Simulation summary

[PBEsol] MnCo2Ge (Fm-3m), Li substituting for Co, 1 in 16: substitutional energy = 0.40 eV
[r²SCAN] HfPd4Sc5 (No. 123): 400–700 nm absorption cross section per volume of a sphere in water in the small-particle limit = 30 μm²/μm³, 700–1350 nm absorption cross section per volume of a sphere in water in the small-particle limit = 5.4 μm²/μm³
[PBEsol] GeNd2Ni2Si (No. 187) (remark: doubtful): near-Fermi-level density of states (DOS, window half-width ≈ 0.2 eV) = 2.061 states/eV per atom
[r²SCAN+rVV10 shifted to the HSE06 gap] Br5CGd3 (No. 2): calculated blueshift of the absorption onset from the bandgap = 0.11 eV, direct absorption edge (α = 10 μm⁻¹) = 2.41 eV, coefficient of direct absorption for 589 nm light = 4.8 per μm, photovoltaic efficiency limit of a 0.5 μm film from direct optical transitions = 28.3 %
[r²SCAN] BBaLiO3 (No. 14): total magnetic moment per atom = 0.00 Bohr magnetons per atom
[SOGGA] Fe2NiW (No. 123), at 2.5 GPa: total magnetic moment per atom = 0.39 Bohr magnetons per atom
[r²SCAN+rVV10] CH3NH3InI3 (No. 6): resistivity × MFP, worst axis = 95.5 ×10⁻¹⁶ Ω m²
[r²SCAN] Gd2H2RbS2 (No. 166) (remark: the magnetic order is undecided): total magnetic moment per atom = 2.11 Bohr magnetons per atom
[HSE06] Al3B2Sb5 (I-4m2), -4.5% biaxial strain in the (001) plane, other dimensions held: calculated energy band gap = 0.68 eV
[r²SCAN+rVV10] amorphous Si20.1B9P3.6Li3.2O64.2 (remark: a learned potential made the glass; the cells have voids; this method failed its lab check; its conductivities tend to be low): thermal conductivity at 100 K from Allen-Feldman theory = 0.412 W/m-K, thermal conductivity at 150 K from Allen-Feldman theory = 0.560 W/m-K, thermal conductivity at 200 K from Allen-Feldman theory = 0.666 W/m-K, thermal conductivity at 250 K from Allen-Feldman theory = 0.745 W/m-K, thermal conductivity at 400 K from Allen-Feldman theory = 0.892 W/m-K, thermal conductivity at 500 K from Allen-Feldman theory = 0.948 W/m-K
[PBEsol] Cd2Mg2Se3Te (No. 6): E_form = -0.82 eV per atom
[r²SCAN+U] Na3Co2AlO6 (C2/m): εs = 7.8
[r²SCAN+rVV10] La2O5Sb (No. 2): E_form = -2.98 eV per atom
[r²SCAN] KMnSe3Ti (No. 2): me* (DOS) = 2.3 m₀, NC (300 K) = 9e+19 cm^-3, spacing of the two lowest conduction bands in the spin channel of the CBM = 0.15 eV, energy offset to the CBM of the other spin channel = 0.05 eV, effective hole mass = 5.4 m₀, density-of-states mass md* for holes = 5.8 m₀
[r²SCAN] Cu3F12K2Tl (No. 12): largest sphere-integrated spin magnetisation = 0.99 μB
[r²SCAN+rVV10] Cs2ZrI4Cl2 (C2/m): centroid of the occupied Cl 3p PDOS (E_VBM = 0) = -2.52 eV
[HSE06] Li2Na3NpO6 (No. 12): calculated Eg^dir = 3.17 eV, calculated band gap including spin-orbit coupling = 2.87 eV, calculated direct band gap with SOC = 2.88 eV
[r²SCAN+rVV10 with HSE06 band edges] C32H28F6N8O4Zn (P-1), S on F's site, site 2i at 0.5 1.0 0.66: E_ZPL (electron capture, initial charge 0) = 3.06 eV, dFC (electron capture, initial charge state 0) = 0.75 eV, average vibrational quantum for electron capture by a centre of charge 0 = 75 meV, peak emission energy Eem for electron capture at charge 0 (if radiative) = 2.31 eV, full width at half maximum of the emission band at 300 K for electron capture at charge 0 = 0.59 eV
[r²SCAN] AgAl4Ca2Pd3 (No. 115): imaginary part of the interband dielectric function at 0.5 eV = 128, imaginary part of the interband dielectric function at 0.75 eV = 68, imaginary part of the interband dielectric function at 1 eV = 34, imaginary part of the interband dielectric function at 1.25 eV = 21, imaginary part of the interband dielectric function at 1.5 eV = 15, imaginary part of the interband dielectric function at 2 eV = 8.1
[r²SCAN with HSE06 band edges] cubic diamond (carbon), point defect Mo_{i}: (+1/0) charge transition level below the CBM = 4.15 eV
[r²SCAN] Ni3SiZr2 (No. 166): resistivity × MFP, worst axis = 18.2 ×10⁻¹⁶ Ω m²
[r²SCAN] NiAs-type AlAs (P63/mmc), +1.2% biaxial strain in the (0001) plane: V/N = 18.4 Å³ per atom [experimental value: unstrained AlAs (F-43m): volume 22.67 Å³/atom (diffraction)]
[r²SCAN and r²SCAN+rVV10] C4H8Cl2GeO2 (No. 15): εs = 5.7
[HSE06] Al4C4Sn (No. 186): calculated Eg^dir = 2.39 eV, calculated band gap including spin-orbit coupling = 1.42 eV
[PBEsol] Be4CdTe5 (No. 119): elastic-constant Debye temperature TD = 276.6 K
[r²SCAN+U] Ni(VO)2(PO4)2·4H2O (I4/m): energy above the ground-state hull = 0.0 meV/atom, D_calc = 2.92 g/cc
[HSE06 + SOC] C4H7N8NaO3 (No. 2), hole carriers (remark: The holes are so heavy that they may hop rather than move in bands, which the calculation assumes): thermoelectric power (TEP) at 300 K with doping of 1e+18 per cubic centimetre = 708 uV/K, thermoelectric power (TEP) at 300 K with doping of 1e+19 per cubic centimetre = 510 uV/K, thermoelectric power (TEP) at 300 K with doping of 1e+20 per cubic centimetre = 311 uV/K, thermoelectric power (TEP) at 300 K with doping of 1e+21 per cubic centimetre = 112 uV/K
[r²SCAN+rVV10] Ba2FHI2 (No. 115): calculated Eg^dir = 4.00 eV, calculated band gap including spin-orbit coupling = 3.85 eV
[r²SCAN] KNaSb2O4 (C2): electron effective mass m* = 0.74 m₀
[r²SCAN with HSE06 band edges] BiMgO5V (No. 14), point defect Vac_{Bi} (remark: further charges may be stable): number of unpaired electrons in the +2 charge state = 1, number of unpaired electrons in the +1 charge state = 2, number of unpaired electrons in the 0 charge state = 1, number of unpaired electrons in the -2 charge state = 1, number of unpaired electrons in the -3 charge state = 0.00
[r²SCAN] Fe3O8Tc(111) (No. 5) (remark: may be polar): specific surface energy = 0.51 J/m^2
[r²SCAN] C4Hf3Mo (No. 166): 400–700 nm absorption cross section per volume of a sphere in water in the small-particle limit = 15 μm²/μm³, 700–1350 nm absorption cross section per volume of a sphere in water in the small-particle limit = 4.7 μm²/μm³